First-principles data

r2SCAN and HSE06 predicts that YCu3O6H6Cl3 [No. 164] has a largest ωLO among the polar modes of 3599 cm⁻¹.
rev-vdW-DF2 gives PdSiSe3 [No. 12] (+1% [100] uniaxial strain) a me* of 0.32 m0.
r2SCAN gives UTlSbO6 [No. 74] an energy above hull (E_hull) of 12 meV atom⁻¹, a cohesive energy (E_coh) of 5.22 eV/atom, a ρ_calc of 7.02 g/cm³ and a DFT+SOC formation energy of -2.207 eV/atom.
r2SCAN gives magnesium aluminate [No. 156] a mean atomic volume of 9 Å^3/atom. As measured, MgAl2O4 (Fd-3m) has a volume of 9.45 Å³/atom (diffraction).